Simulation summary

formula; space group; system; functional; remark; average volume per atom [Å3/atom]; measured
monoclinic TaAlO4; C2/c, No. 15; -; MACE-MPA-0 (machine-learned potential); doubtful; 9.9; TaAlO4 (C2/m): volume 11.73 Å³/atom (diffraction)
orthorhombic C5H4O3; P212121, No. 19; -; r2SCAN+rVV10; -; 9.7; volume 10.24 Å³/atom (100 K, diffraction)
orthorhombic Al5Rh2Ni2Si3; Fmm2, No. 42; -; PET-OMat-S (machine-learned potential); -; 15.2; -
orthorhombic Al2Re; Immm, No. 71; non-spin-polarized; DFT-r2SCAN; -; 14.3; -
MgSb2; P21/c; -; r2SCAN+rVV10; -; 35.5; -
BiTa3O9; P21/m; -; DFT-HSE06; -; 13.0; -
triclinic SnZnCuAgSe4; P1, No. 1; -; PET-OMat-S (machine-learned potential); -; 25.5; -
orthorhombic Hf3Pb2CaO9; Cmmm, No. 65; -; PET-OMat-S (machine-learned potential); -; 14.1; -
tetragonal ZnAuCuGeSe4; I-4, No. 82; -; BEEF-vdW; -; 24.7; -
full-Heusler GaCrCo2; -; -; DFT-r2SCAN; -; 11.4; volume 12.23 Å³/atom (diffraction)
MgMnSnS4; Imma; -; DFT-r2SCAN; -; 21.5; -
rhombohedral Pd3AgTe6; R3, No. 146; -; r2SCAN+rVV10; -; 25.1; -
Au5Zn4Ge; P4/mmm; at 8 GPa; DFT-PBEsol; -; 15.0; -
monoclinic Cu2AuPd2; C2/m, No. 12; -; PET-MAD-S 1.6 (machine-learned potential); -; 14.2; -
Sc5AlGaN7; R3m; -; DFT-PBEsol; -; 10.5; -
MgHg2Te3; Imm2; at 4 GPa; PET-OMat-S (machine-learned potential); -; 32.8; -
UOCl2; Pbam; -; r2SCAN+U; -; 23.1; volume 22.60 Å³/atom (diffraction)
rhombohedral Sn4Ti6Zr; R-3m, No. 166; under biaxial strain of -2% in the (0001) plane; DFT-PBEsol; -; 18.1; -
NaBr·2H2O; P21/c; -; r2SCAN+rVV10; -; 12.6; -
ludlamite Fe3(PO4)2·4H2O; -; -; r2SCAN+U; -; 9.0; volume 8.92 Å³/atom (4 K, diffraction)
hexagonal AlMn4C2As; P-6m2, No. 187; FM; DFT-HSE06; doubtful; 12.3; -
α-Ti; P63/mmc, No. 194; -; rMS-RPBEl; -; 17.5; volume 17.66 Å³/atom (diffraction)
monoclinic ordered SrAl0.5In0.5; Cm, No. 8; -; PET-OMat-S (machine-learned potential); -; 39.2; -
tetragonal Cd2PAt; I-42d, No. 122; -; r2SCAN-L; -; 33.6; -